Simulation summary

gallium(III) sulfide (space group No. 164); r2SCAN+rVV10; lattice thermal conductivity along a at 300 K by the Boltzmann equation in r2SCAN: 6.17 W/(m K); lattice thermal conductivity along b at 300 K by the Boltzmann equation in r2SCAN: 6.17 W/(m K); lattice thermal conductivity along c at 300 K by the Boltzmann equation in r2SCAN: 1.00 W/(m K); free path beyond which half of the heat is carried at 300 K by the Boltzmann equation in r2SCAN: 22.1 nm; mean lattice thermal conductivity with one isotope of each element at 300 K by the Boltzmann equation in r2SCAN: 4.48 W/(m K); share of the heat-carrying phonons' scattering that is by four-phonon collisions at 300 K by the Boltzmann equation in r2SCAN: 13.9 %
Hg1 Mg3 Te4 (space group No. 215); r2SCAN; lattice thermal conductivity along a at 300 K by the Boltzmann equation in r2SCAN: 2.50 W/(m K); lattice thermal conductivity along b at 300 K by the Boltzmann equation in r2SCAN: 2.50 W/(m K); lattice thermal conductivity along c at 300 K by the Boltzmann equation in r2SCAN: 2.50 W/(m K); free path beyond which half of the heat is carried at 300 K by the Boltzmann equation in r2SCAN: 26.7 nm; mean lattice thermal conductivity with one isotope of each element at 300 K by the Boltzmann equation in r2SCAN: 2.55 W/(m K); share of the heat-carrying phonons' scattering that is by four-phonon collisions at 300 K by the Boltzmann equation in r2SCAN: 24.9 %
As1 B2 P1 (space group No. 112); r2SCAN; lattice thermal conductivity along a at 300 K by the Boltzmann equation in r2SCAN: 274.48 W/(m K); lattice thermal conductivity along b at 300 K by the Boltzmann equation in r2SCAN: 274.48 W/(m K); lattice thermal conductivity along c at 300 K by the Boltzmann equation in r2SCAN: 264.13 W/(m K); free path beyond which half of the heat is carried at 300 K by the Boltzmann equation in r2SCAN: 831.8 nm; mean lattice thermal conductivity with one isotope of each element at 300 K by the Boltzmann equation in r2SCAN: 281.83 W/(m K); share of the heat-carrying phonons' scattering that is by four-phonon collisions at 300 K by the Boltzmann equation in r2SCAN: 3.5 %
calcium scandate (space group No. 62); r2SCAN; lattice thermal conductivity along a at 300 K by the Boltzmann equation in r2SCAN: 4.85 W/(m K); lattice thermal conductivity along b at 300 K by the Boltzmann equation in r2SCAN: 11.43 W/(m K); lattice thermal conductivity along c at 300 K by the Boltzmann equation in r2SCAN: 4.78 W/(m K); free path beyond which half of the heat is carried at 300 K by the Boltzmann equation in r2SCAN: 20.1 nm; mean lattice thermal conductivity with one isotope of each element at 300 K by the Boltzmann equation in r2SCAN: 7.05 W/(m K); share of the heat-carrying phonons' scattering that is by four-phonon collisions at 300 K by the Boltzmann equation in r2SCAN: 9.0 %
Ca1 O6 Pt3 (space group No. 71); r2SCAN (remark: without scattering by electrons); lattice thermal conductivity along a at 300 K by the Boltzmann equation in r2SCAN: 37.67 W/(m K); lattice thermal conductivity along b at 300 K by the Boltzmann equation in r2SCAN: 7.51 W/(m K); lattice thermal conductivity along c at 300 K by the Boltzmann equation in r2SCAN: 11.25 W/(m K); mean lattice thermal conductivity with one isotope of each element at 300 K by the Boltzmann equation in r2SCAN: 19.06 W/(m K); lattice thermal conductivity in its best direction at 300 K by the Boltzmann equation in r2SCAN: 37.67 W/(m K)
In2 S1 Te2 (space group No. 9); r2SCAN+rVV10; lattice thermal conductivity along a at 300 K by the Boltzmann equation in r2SCAN: 2.55 W/(m K); lattice thermal conductivity along b at 300 K by the Boltzmann equation in r2SCAN: 1.64 W/(m K); lattice thermal conductivity along c at 300 K by the Boltzmann equation in r2SCAN: 2.62 W/(m K); free path beyond which half of the heat is carried at 300 K by the Boltzmann equation in r2SCAN: 58.5 nm; mean lattice thermal conductivity with one isotope of each element at 300 K by the Boltzmann equation in r2SCAN: 2.21 W/(m K); share of the heat-carrying phonons' scattering that is by four-phonon collisions at 300 K by the Boltzmann equation in r2SCAN: 14.8 %
As1 Cs3 Te3 (space group No. 14); r2SCAN+rVV10; lattice thermal conductivity along a at 300 K by the Boltzmann equation in r2SCAN: 0.24 W/(m K); lattice thermal conductivity along b at 300 K by the Boltzmann equation in r2SCAN: 0.22 W/(m K); lattice thermal conductivity along c at 300 K by the Boltzmann equation in r2SCAN: 0.26 W/(m K); free path beyond which half of the heat is carried at 300 K by the Boltzmann equation in r2SCAN: 5.2 nm; mean lattice thermal conductivity with one isotope of each element at 300 K by the Boltzmann equation in r2SCAN: 0.24 W/(m K); share of the heat-carrying phonons' scattering that is by four-phonon collisions at 300 K by the Boltzmann equation in r2SCAN: 12.3 %
Ni3 Sb4 Zr3 (space group No. 220); r2SCAN; lattice thermal conductivity along a at 300 K by the Boltzmann equation in r2SCAN: 3.82 W/(m K); lattice thermal conductivity along b at 300 K by the Boltzmann equation in r2SCAN: 3.82 W/(m K); lattice thermal conductivity along c at 300 K by the Boltzmann equation in r2SCAN: 3.82 W/(m K); free path beyond which half of the heat is carried at 300 K by the Boltzmann equation in r2SCAN: 27.8 nm; share of the heat-carrying phonons' scattering that is by four-phonon collisions at 300 K by the Boltzmann equation in r2SCAN: 5.0 %; lattice thermal conductivity in r2SCAN at 300 K in the best direction: 3.82 W/(m K); vs measured: thermal conductivity 4.3 W/(m K) (polycrystal, 295 K, measured total thermal conductivity), thermal conductivity 4.588 W/(m K) (300 K)